- La3Au4Zn2 (C2/m, no. 12): r2SCAN unscreened Drude ħω_p 4.06 eV, minimum unscreened plasma energy over polarizations 3.43 eV, position of the lowest plasmon resonance 12.09 eV, Q_LSP (−ε′/ε″) at 633 nm 1.2, opaque-surface solar absorptance α_sol 33 %, fraction of daylight transmitted by a 10-nm-thick film 42 %
- Na2LiAs (P6_3/mmc, no. 194): r2SCAN 4s-projected electron count per As site in the occupied bands 1.7, occupied As 4s band centre relative to the VBM -9.22 eV, 4p-projected electron count per As site in the occupied bands 4.8, occupied As 4p band centre relative to the VBM -1.10 eV
- cubic Laves phase ZrMo2: B3LYP compression modulus 194 GPa; vs lab value: bulk modulus 200.4 GPa (C15, sample with 5% Mo second phase, 0.7% porosity, ultrasonic velocities)
- La2Pd3Ge (R-3m, no. 166): r2SCAN lowest Γ-point phonon frequency excluding acoustic modes (imaginary reported as negative) 74.39 cm-1
- C4Cl3CoO4Ge (R3), at 1.5 GPa: rVV10 lowest Γ-point phonon frequency excluding acoustic modes (imaginary reported as negative) 72.70 cm-1
- Ca3ZnO4 (P4/mmm, no. 123): HSE06 computed minimum direct band gap 4.32 eV
- Hf4SiC2As (P-6m2): r2SCAN phonon contribution to the basal-plane electrical resistivity at 300 K 25.19 μΩ-cm, c-axis electron-phonon resistivity at 300 K 92.00 μΩ-cm, EPC constant λ 0.384, average distance an electron travels between collisions at 300 K 6.454 nm
- rocksalt cesium fluoride: PET-OMAD, Reuss's bound at 300 K, on a structure that the potential relaxed and DFT didn't compression modulus 20 GPa; vs lab value: bulk modulus 25 GPa (295 K, average of room-temperature measurements in Landolt-Börnstein)
- Sc4TiPt5 (P4/mmm, no. 123): r2SCAN real part of the dielectric function at 633 nm -6.9, optical dielectric constant (imaginary part, 633 nm) 7.4
- Y3Pt2Si4 (C2/m, no. 12): r2SCAN elastic stiffness constant C44 64.4 GPa, elastic stiffness constant C55 76.7 GPa, elastic stiffness constant C66 59.6 GPa, elastic stiffness constant C15 -28.7 GPa, elastic stiffness constant C25 -19.0 GPa, elastic stiffness constant C35 -33.7 GPa
- BeCuGaSe3 (Cm, no. 8): PBEsol lowest Γ-point phonon frequency excluding acoustic modes (imaginary reported as negative) 65.09 cm-1
- Pt(111) on top of rock salt-type LiCl(110): r²SCAN+rVV10 interlayer distance at the interface 2.55 Å